Simulation summary

* ZrCo2Al in I4/mmm: DFT (r2SCAN) volume per atom 13.8 A^3/atom
* CsGaSe3 in P21/c: DFT (PBEsol) volume per atom 31.6 A^3/atom; vs lab value: volume = 32.34 Å³/atom (diffraction)
* Yb(BH4)2 in Fddd: DFT (r2SCAN) volume per atom 9.1 A^3/atom
* LaPtIn3 in I4mm: hybrid DFT (HSE06) volume per atom 24.9 A^3/atom
* anti-K2NiF4-type Ca4Bi2O: SevenNet-0 (machine-learned potential) volume per atom 27.2 A^3/atom
* InAlN2 in R-3m, +1.6% biaxial strain in the (11-20) plane: DFT (PBEsol) volume per atom 10.6 A^3/atom
* CoPd7B4 in Amm2: DFT (PBEsol) volume per atom 11.2 A^3/atom
* TlGaNpBr6 in P42nm: r2SCAN+U volume per atom 39.5 A^3/atom
* C2H6Hg in P21/c: PBEsol+D3(BJ) volume per atom 9.6 A^3/atom
* Tl2PaTaO8 in Cmmm: DFT (r2SCAN) volume per atom 14.1 A^3/atom
* NiVO3 in P-1: r2SCAN+U volume per atom 9.8 A^3/atom
* Ti2Pd2GaSb in Pmm2: DFT (r2SCAN) volume per atom 18.6 A^3/atom
* RbMnVO4 in P63: r2SCAN+rVV10 volume per atom 17.0 A^3/atom
* P2O2Se in I4/mmm: SevenNet-0 (machine-learned potential) volume per atom 11.7 A^3/atom
* Pd2Pt3B2 in C2/m: DFT (r2SCAN) volume per atom 13.0 A^3/atom
* CaCr2S4 in Pnma: DFT (r2SCAN) volume per atom 17.9 A^3/atom
* SnV5(PO4)6 in P1: r2SCAN+U volume per atom 12.2 A^3/atom
* cuprostibite (Cu2Sb): r2SCAN-L volume per atom 16.5 A^3/atom; vs lab value: volume = 16.28 Å³/atom (diffraction)
* LaWO4 in Cmmm: DFT (PBEsol) volume per atom 14.2 A^3/atom
* Mn2Co2Ni5 in C2/m: DFT (PBEsol) volume per atom 10.7 A^3/atom
* Cr8ZnAl3 in P4/mmm: DFT (r2SCAN) volume per atom 13.4 A^3/atom
* LaPuNBr3 in C2/m: r2SCAN+rVV10 volume per atom 27.6 A^3/atom
* In2Al3P4Sb in R3m, -1% biaxial strain in the (11-20) plane: hybrid DFT (HSE06) volume per atom 23.9 A^3/atom
* Ge5Sb3 in Pm-3m: MACE-MPA-0 (machine-learned potential) volume per atom 23.5 A^3/atom
* RbK6NaO in P1: DFT (r2SCAN) volume per atom 56.1 A^3/atom
* Mn3PdS6 in R-3: DFT (r2SCAN) volume per atom 18.0 A^3/atom
* InSbSe3 in Pnma: HSE06+D3 volume per atom 25.5 A^3/atom
* CsNaMg2As2 in P4mm: DFT-LDA volume per atom 27.2 A^3/atom
* Hf2Zr2S7Se in P3m1: r2SCAN+D3(BJ) volume per atom 22.8 A^3/atom
* Pt4Cu in I4/m: DFT (r2SCAN) volume per atom 14.6 A^3/atom
* Sn3Ge4Si3 in Imm2, +0.75% biaxial strain in the (001) plane: SevenNet-0 (machine-learned potential) volume per atom 26.2 A^3/atom
* Sr3MgO in Pm-3m: AM05 volume per atom 28.9 A^3/atom